Computed values

Cs2WBr2Cl4 (I4/mmm) was studied in r2SCAN+U+rVV10, where its Néel temperature T$_N$ equals 12 K, its MFA critical temperature T$_c$ equals 16 K, its Curie-Weiss temperature θ$_{CW}$ equals -17 K, its energy width of the spin-wave spectrum equals 4.3 meV, its maximum spin-wave velocity equals 3.4 km s⁻¹ and its minimum magnon velocity v$_{min}$ equals 2.3 km s⁻¹.
monoclinic PdAu$_2$F$_8$ (#14) was studied in r2SCAN, where its Néel temperature T$_N$ equals 12 K, its MFA critical temperature T$_c$ equals 17 K, its Curie-Weiss temperature θ$_{CW}$ equals -11 K, its energy width of the spin-wave spectrum equals 5.5 meV, its maximum spin-wave velocity equals 3.0 km s⁻¹ and its minimum magnon velocity v$_{min}$ equals 0.94 km s⁻¹.
monoclinic NaMnBO$_3$ (#15) was studied in r2SCAN+U, where its Néel temperature T$_N$ equals 50 K, its MFA critical temperature T$_c$ equals 130 K, its Curie-Weiss temperature θ$_{CW}$ equals -150 K, its energy width of the spin-wave spectrum equals 14 meV, its maximum spin-wave velocity equals 5.7 km s⁻¹ and its minimum magnon velocity v$_{min}$ equals 1.0 km s⁻¹.
tetragonal RaLaFeO$_4$ (#107) was studied in r2SCAN, where its Néel temperature T$_N$ equals 328 K, its MFA critical temperature T$_c$ equals 750 K, its Curie-Weiss temperature θ$_{CW}$ equals -702 K, its energy width of the spin-wave spectrum equals 84 meV and its maximum spin-wave velocity equals 36 km s⁻¹.
Within r2SCAN+U, double perovskite Ca$_2$NiWO$_6$ is found to have a Néel temperature T$_N$ of 24 K, a MFA critical temperature T$_c$ of 37 K, a Curie-Weiss temperature θ$_{CW}$ of -42 K, an energy width of the spin-wave spectrum of 10 meV and a maximum spin-wave velocity of 6.8 km s⁻¹. In experiments on it, the Néel temperature is 52.5 K (by magnetic susceptibility, on a polycrystal).
Within r2SCAN+U+rVV10, triclinic Mn$_3$OCl$_5$ (#2) is found to have a Néel temperature T$_N$ of 31 K, a MFA critical temperature T$_c$ of 179 K, a Curie-Weiss temperature θ$_{CW}$ of 29 K, an energy width of the spin-wave spectrum of 49 meV and a maximum spin-wave velocity of 2.0 km s⁻¹.
monoclinic CoMn$_2$SiO$_4$ (#8) was studied in r2SCAN+U, where its Néel temperature T$_N$ equals 91 K, its MFA critical temperature T$_c$ equals 488 K and its Curie-Weiss temperature θ$_{CW}$ equals 322 K.
half-Heusler GdNiBi was studied in r2SCAN, where its Néel temperature T$_N$ equals 17 K, its MFA critical temperature T$_c$ equals 23 K, its Curie-Weiss temperature θ$_{CW}$ equals -20 K, its energy width of the spin-wave spectrum equals 2.1 meV, its maximum spin-wave velocity equals 1.0 km s⁻¹ and its minimum magnon velocity v$_{min}$ equals 0.71 km s⁻¹.
Within r2SCAN, rhombohedral Gd$_6$IrO$_{12}$ (#148) is found to have a Néel temperature T$_N$ of 34 K, a MFA critical temperature T$_c$ of 57 K, a Curie-Weiss temperature θ$_{CW}$ of -29 K, an energy width of the spin-wave spectrum of 23 meV, a maximum spin-wave velocity of 1.1 km s⁻¹ and a minimum magnon velocity v$_{min}$ of 0.66 km s⁻¹.
Within r2SCAN+U, monoclinic Mn$_2$P$_2$O$_7$ (#14) is found to have a Néel temperature T$_N$ of 5.8 K, a MFA critical temperature T$_c$ of 11 K, a Curie-Weiss temperature θ$_{CW}$ of -1.7 K, an energy width of the spin-wave spectrum of 2.2 meV, a maximum spin-wave velocity of 0.40 km s⁻¹ and a minimum magnon velocity v$_{min}$ of 0.10 km s⁻¹. Measurements on Mn2P2O7 (C2/m) find a Néel temperature of 14 K and a Curie-Weiss temperature of -13 K (polycrystal, magnetic susceptibility).
Within r2SCAN+rVV10, triclinic C$_{10}$H$_{14}$CoN$_8$O$_2$ (#2) is found to have a Néel temperature T$_N$ of 1.2 K, a MFA critical temperature T$_c$ of 5.6 K, a Curie-Weiss temperature θ$_{CW}$ of -5.5 K, an energy width of the spin-wave spectrum of 0.96 meV, a maximum spin-wave velocity of 1.0 km s⁻¹ and a minimum magnon velocity v$_{min}$ of 0.09 km s⁻¹.
NiVTe2 (Pmna) was studied in r2SCAN (remark: With all its spins parallel, the crystal lies 48 meV per spin above this order in r2SCAN+rVV10, which is far less than in the model. So its spins don't follow the model, and none of these values can be relied on), where its Néel temperature T$_N$ equals 421 K, its MFA critical temperature T$_c$ equals 716 K, its energy width of the spin-wave spectrum equals 332 meV, its maximum spin-wave velocity equals 110 km s⁻¹ and its minimum magnon velocity v$_{min}$ equals 27 km s⁻¹.